DFT results

1. Ba6N2Te3 (space group R-3c): r2SCAN+rVV10 bulk modulus K 36 GPa
2. Cd(OH)2 (space group P-3m1): r2SCAN+rVV10 bulk modulus K 56 GPa; vs experimental value: bulk modulus 37.6 GPa (powder, 300 K, X-ray diffraction in a diamond anvil cell)